Calculated properties

GaHg$_{5}$Mn$_{2}$ [Pbam] was studied in HSE06 (remark: not the ground state), where its volume per atom equals 22.1 A^3/atom.
Within HSEsol, MgZn4Te5 [I-4] is found to have a volume per atom of 28.9 A^3/atom.
zincblende aluminium arsenide (ε_[110] = +1.5%, uniaxial) was studied in LAK, where its volume per atom equals 23.7 A^3/atom. In the lab, unstrained AlAs (F-43m) shows a volume of 22.67 Å³/atom (diffraction).
Rb$_{2}$S$_{4}$TmY [P2/m] was studied in r²SCAN+rVV10, where its volume per atom equals 26.5 A^3/atom.
Si$_{3}$Ti$_{2}$Zr$_{3}$ [Cmcm] was studied in r2SCAN, where its volume per atom equals 17.9 A^3/atom.
Within r2SCAN, BMn$_{2}$Re [Cmcm] is found to have a volume per atom of 11.0 A^3/atom.
Within r²SCAN+U, AlCa$_{4}$Mn$_{3}$O$_{10}$ [Pm] is found to have a volume per atom of 12.0 A^3/atom.
Within r2SCAN, Sr2PtZn3Ga4 [P-4m2] is found to have a volume per atom of 20.1 A^3/atom.